At the r2SCAN level, a-FeTiP (atomic ratio Fe:Ti:P = 69:14:17) (remark: a learned potential made the glass; some cells are partly ordered) shows a harmonic heat capacity (500 K) of 0.476 J/(g K) and a harmonic heat capacity (600 K) of 0.481 J/(g K). According to r2SCAN+U, Cs4PuCl6 (space group Cmce) has an energy above hull of 5 meV/atom and a density of 3.87 g/cm³. At the PBEsol against the same mixture relaxed again level, TiSn2O4 (space group P4_2/mbc, #135) (compare: mixture) shows an energy in PBEsol above the mixture of its competing phases of -7 meV per atom. At the r2SCAN+rVV10 level, KAuTe2 (space group P4/mbm, #127) shows a distance to the next valence band of 0.12 eV. At the r2SCAN level, Ti2CoIn (space group P4/mmm, #123) shows a formation energy of -0.3 eV/atom. At the r2SCAN+SOC level, Cu6TaNbSe8 (space group F-43m, #216) shows a valence spin splitting of 0.00 meV, a conduction spin splitting of 4 meV and a conduction spin splitting coefficient α of 0.12 eV Å. At the revTPSS level, A15 V3Ge (space group Pm-3n) shows a volume of 13 Å³/atom. As measured, it has a volume of 13.65 Å³/atom (diffraction). At the r2SCAN level, Ba4SrMg5 (space group P4/mmm, #123) shows a resistivity times mean free path along worst axis of 32.5 ×10⁻¹⁶ Ω m². At the PBEsol level, In3AlSbAs3 (space group Amm2, #38) shows a shear modulus (Hill average) of 26.23 GPa, a Young's modulus (Hill average) of 67.88 GPa, a Poisson's ratio (Hill average) of 0.294, a Vickers hardness (empirical estimate) of 3.961 GPa, a longitudinal speed of sound in a polycrystal of 4.138 km/s and a transverse speed of sound in a polycrystal of 2.236 km/s. According to r2SCAN, MgZn3 (space group Pmmn, #59) has a plasma frequency of 7.42 eV, a rms Fermi velocity of 11.9 ×10⁵ m/s, a resistivity times mean free path of 11.1 ×10⁻¹⁶ Ω m², a lowest plasma frequency of 6.86 eV, a highest plasma frequency of 7.72 eV and a resistivity times mean free path along best axis of 10.2 ×10⁻¹⁶ Ω m². At the revPBE level, antifluorite sodium selenide shows a formation energy of -1.1 eV/atom. Measurements on Na2Se (Fm-3m) find a formation enthalpy of -343 kJ/mol (cubic, 298 K). According to HSE06, a native Sr interstitial in strontium magnesium fluoride (space group Cmc2_1, #36) (remark: further charges may be stable) has a transition level above valence band (+1/0) of 8.64 eV and a transition level below conduction band (+1/0) of 0.49 eV. According to r2SCAN+rVV10, Pmmn Cu3Sn(100) on Cmc21 Gd3GaO6(110) (remark: this method failed a lab check: work of separation) has a work of separation of 0.91 J/m². At the B3LYP level, GaPO4 (space group C2221) shows a volume of 15 Å³/atom. Experiment gives it a volume of 13.89 Å³/atom (diffraction). At the MEAM (force field) level, D022 VPt3 (under biaxial strain of +2% in the (100) plane) shows a lowest optical phonon at the zone centre (negative if imaginary) of 121.8 cm⁻¹. According to r2SCAN+rVV10, cubic SrF2(111) on a trigonal Ge2As2Te5(0001) substrate has a work of separation of 0.27 J/m², a shortest distance across of 3.67 Å and an interface dipole of 0.10 eV. At the r2SCAN level, a random alloy of Rh1.5Co0.5MnSn (space group Fm-3m, #225) shows a formation energy of -0.5 eV/atom. According to r2SCAN, SrFeN3 (space group Cmcm, #63) has a distance to the next valence band of its spin of 1.24 eV. At the r2SCAN+rVV10 level, hexagonal Ti2AlC(0001) on a cubic SnTe(111) substrate shows a shortest distance across of 2.68 Å and an interface dipole of 1.02 eV. At the r2SCAN+rVV10 with HSE06 band edges level, a S antisite on the Cd site in HgCdS2 (space group Pna2_1, #33) (remark: further charges may be stable) shows a unpaired electrons (charge +2) of 0.00, a unpaired electrons (charge +1) of 1 and a unpaired electrons (charge 0) of 0.00. According to r2SCAN, Sr2CaAl2P4 (space group C2/m) has a highest polar longitudinal frequency of 477 cm-1. According to HSE06 with spin-orbit coupling where it matters, over all directions, In5P3S3 (space group Cm, #8) has a mean electron effective mass of 0.16 m_e. According to r2SCAN, MnCo8Ir3B4 (space group Pm, #6) has a net magnetic moment of 1.0 μB/atom. At the r2SCAN level, SrCu2Al3 (space group P6/mmm, #191) shows a volume of 18 Å³/atom. According to PET-OMAD-S (machine-learned potential), HfPdCuGa (space group F-43m) has a shear modulus (Hill average) of 18.09 GPa, a Young's modulus (Hill average) of 52.13 GPa, an elastic constant C11 of 155.0 GPa, an elastic constant C12 of 142.0 GPa, an elastic constant C44 of 34.80 GPa and a Poisson's ratio (Hill average) of 0.441. At the r2SCAN level, YPdAuZn (space group R3m) (remark: metallic, and in good metals electrons carry most of the heat) shows a bulk over shear modulus of 3.04, a longitudinal sound speed of 3.73 km/s, a transverse sound speed of 1.78 km/s, a mean sound speed of 2.01 km/s, a Debye temperature of 223 K and a minimum lattice thermal conductivity of 0.56 W/(m K). According to r2SCAN+SOC, MgScRhO4 (space group Imma, #74) has a undoped Seebeck coefficient (a, 900 K) of -607 μV/K, a undoped Seebeck coefficient (b, 900 K) of -358 μV/K and a undoped Seebeck coefficient (c, 900 K) of -466 μV/K. At the PBEsol level, Na2PdH6 (space group Fm-3m, #225) shows a hole mass (harmonic mean over directions) of 0.937 m_e, a shear modulus (Hill average) of 15.84 GPa, a Young's modulus (Hill average) of 38.82 GPa, an elastic constant C11 of 42.67 GPa and an elastic constant C12 of 14.03 GPa. According to BLYP, Be12Nb (space group I4/mmm, #139) has a density of states within about 0.4 eV of the Fermi level of 0.199 states/eV per atom. At the PBEsol, with the gap widened to HSE06's level, magnesium tin nitride (space group R-3m, #166) (carriers: electrons) shows an electronic permittivity with the gap widened to HSE06's of 6.0 and a static permittivity with the gap widened to HSE06's of 21.6. At the r2SCAN+rVV10 level, K4NaCe3S8 (space group R-3m, #166) shows a mean Bader charge (K) of 0.81 e, a mean Bader charge (Na) of 0.86 e, a mean Bader charge (Ce) of 1.96 e and a mean Bader charge (S) of -1.25 e. At the r2SCAN+U level, Ni2MnF6 (space group P4_2/mnm, #136) shows a formation energy of -2.5 eV/atom.